| compound | space group | case | method | remark | result | lab value |
|---|---|---|---|---|---|---|
| Cu(001) on Ta3N5(011) (pseudobrookite structure) | - | - | r2SCAN+rVV10 | - | interfacial distance 1.12 Å | - |
| LaZn2AlGe | P4/nmm | (001) surface, ending in half a plane of Ge over La | r2SCAN | - | WF 4.12 eV | - |
| U3O8 (triuranium octaoxide) | No. 65 | - | r2SCAN+U | - | elastic shear modulus 65 GPa; elastic modulus 174 GPa | U3O8 (Amm2): Young's modulus 172.2 GPa (293 K) |
| BaAl4O7 | No. 62 | Al(i) | r2SCAN with HSE06 band edges | further charges may be stable | (3+/2+) thermodynamic transition level above the valence band edge 3.73 eV; (3+/2+) thermodynamic transition level below the conduction band edge 2.30 eV; (2+/+) thermodynamic transition level above the valence band edge 4.39 eV; (2+/+) thermodynamic transition level below the conduction band edge 1.64 eV; (+/0) thermodynamic transition level above the valence band edge 6.00 eV; (+/0) thermodynamic transition level below the conduction band edge 0.04 eV | - |
| monolayer MoSe2 with an a-Hf0.9Be0.1O1.9 overlayer | - | - | dielectric-dependent PBE0 | a learned potential made the glass; this method failed its lab check | calculated electronic band gap of the insulating layer 6.090 eV | - |
| CaMg2(SO4)3 | No. 176 | - | r2SCAN | - | bulk elastic modulus 39 GPa | - |
| Ni3Se2(01-12) [R32] with a Ni(110) [Fm-3m] overlayer | - | - | r2SCAN+rVV10 | - | separation work 3.00 J/m^2; minimum distance across the interface d_min 2.35 Å; junction contact potential -0.59 eV | - |
| RuAl2 | No. 139 | [001] axis strained uniaxially by +2.25% | r2SCAN | - | avg. transverse strain ε_T -0.602 % | - |
| P63/mmc MoS2(0001) on Pnma BeAl2O4(100) | - | - | r2SCAN+rVV10 | - | separation work 0.596 J/m^2; minimum distance across the interface d_min 2.45 Å; interface dipole potential step ΔV -0.866 eV | - |
| Ba3Ga4 | No. 71 | - | r2SCAN | - | V/N 32.7 A^3/atom | - |
| WFe2Zn | Fm-3m | - | r2SCAN | - | density of states at the Fermi energy including spin-orbit interaction 0.29 per eV per atom; E_coh (SOC) 4.44 eV atom⁻¹ | - |
| alpha-tin monoselenide | No. 62 | calculated at 300 K | r2SCAN+rVV10 | - | a-axis phonon thermal conductivity κ_ph 0.96 W/(m·K); phonon thermal conductivity along b 3.0 W/(m·K); c-axis phonon thermal conductivity k_ph 1.4 W/(m·K) | thermal conductivity 0.02 W/(cm K) (orthorhombic distorted rock salt, 300 K), thermal conductivity 1.7 W/(m K) (along c, 300 K, PPMS thermal transport option and laser flash) |